Task: estimate the r²SCAN+rVV10 result for C2H9Ag2N2S3Sb [#7].
Answer: bulk modulus divided by modulus of rigidity 2.46, longitudinal speed of sound 3.43 km/s, transverse acoustic velocity 1.76 km/s, vm 1.97 km/s, θD 254 K and minimum lattice thermal conductivity 0.72 W/m-K

Q: What does r2SCAN meta-GGA give for MgIr [#12] (remark: metallic, and in good metals electrons carry most of the heat)?
A: The bulk modulus divided by modulus of rigidity is 2.11, the longitudinal speed of sound is 4.43 km/s, the transverse acoustic velocity is 2.39 km/s, the vm is 2.67 km/s, the θD is 320 K and the minimum lattice thermal conductivity is 0.83 W/m-K.

Task: estimate the r2SCAN meta-GGA result for Hf4RuZn3 [#123] (remark: metallic, and in good metals electrons carry most of the heat).
Answer: bulk modulus divided by modulus of rigidity 2.19, longitudinal speed of sound 4.36 km/s, transverse acoustic velocity 2.32 km/s, vm 2.60 km/s, θD 298 K and minimum lattice thermal conductivity 0.75 W/m-K

Q: What does r²SCAN+rVV10 give for HgBeTe2 [P-4m2]?
A: The bulk modulus divided by modulus of rigidity is 2.32, the longitudinal speed of sound is 3.43 km/s, the transverse acoustic velocity is 1.79 km/s, the vm is 2.01 km/s, the θD is 197 K and the minimum lattice thermal conductivity is 0.42 W/m-K.

Task: estimate the r2SCAN meta-GGA result for ZnGaAl14 [#38] (remark: metallic, and in good metals electrons carry most of the heat).
Answer: bulk modulus divided by modulus of rigidity 2.53, longitudinal speed of sound 6.37 km/s, transverse acoustic velocity 3.25 km/s, vm 3.64 km/s, θD 430 K and minimum lattice thermal conductivity 1.1 W/m-K

Q: What does r2SCAN meta-GGA give for SmZnSn [#194] (remark: metallic, and in good metals electrons carry most of the heat)?
A: The bulk modulus divided by modulus of rigidity is 1.41, the longitudinal speed of sound is 4.18 km/s, the transverse acoustic velocity is 2.53 km/s, the vm is 2.79 km/s, the θD is 288 K and the minimum lattice thermal conductivity is 0.62 W/m-K.

Q: What does r²SCAN+U give for MnSn(PO4)2 [#11]?
A: The bulk modulus divided by modulus of rigidity is 1.14, the longitudinal speed of sound is 4.83 km/s, the transverse acoustic velocity is 3.07 km/s, the vm is 3.38 km/s, the θD is 435 K and the minimum lattice thermal conductivity is 1.1 W/m-K.

Task: estimate the r2SCAN meta-GGA result for orthorhombic perovskite MgTiO3 [Pnma].
Answer: bulk modulus divided by modulus of rigidity 1.71, longitudinal speed of sound 9.38 km/s, transverse acoustic velocity 5.38 km/s, vm 5.97 km/s, θD 830 K and minimum lattice thermal conductivity 2.4 W/m-K
Experimentally, MgTiO3 (R-3) has a Debye temperature of 687 K (from elastic constants, from the density and sound velocities measured by Liebermann). Experimentally, MgTiO3 (ilmenite structure, R-3) has a longitudinal speed of sound of 8.38 km/s (polycrystal) and a transverse speed of sound of 4.49 km/s (polycrystal).

Q: What does r²SCAN+rVV10 give for Ti2TaSe6 [#12] (remark: metallic, and in good metals electrons carry most of the heat)?
A: The bulk modulus divided by modulus of rigidity is 1.88, the longitudinal speed of sound is 3.25 km/s, the transverse acoustic velocity is 1.81 km/s, the vm is 2.02 km/s, the θD is 213 K and the minimum lattice thermal conductivity is 0.48 W/m-K.

Q: What does r2SCAN meta-GGA give for Y5NbN6 [#12] (remark: metallic, and in good metals electrons carry most of the heat)?
A: The bulk modulus divided by modulus of rigidity is 1.36, the longitudinal speed of sound is 7.75 km/s, the transverse acoustic velocity is 4.72 km/s, the vm is 5.21 km/s, the θD is 648 K and the minimum lattice thermal conductivity is 1.7 W/m-K.

Task: estimate the r2SCAN meta-GGA result for LaRuAl4Ge2 [#123] (remark: metallic, and in good metals electrons carry most of the heat).
Answer: bulk modulus divided by modulus of rigidity 1.79, longitudinal speed of sound 5.61 km/s, transverse acoustic velocity 3.18 km/s, vm 3.53 km/s, θD 395 K and minimum lattice thermal conductivity 0.94 W/m-K

Q: What does r2SCAN meta-GGA give for In2Ti2O7 [#12]?
A: The bulk modulus divided by modulus of rigidity is 3.11, the longitudinal speed of sound is 6.49 km/s, the transverse acoustic velocity is 3.08 km/s, the vm is 3.47 km/s, the θD is 432 K and the minimum lattice thermal conductivity is 1.2 W/m-K.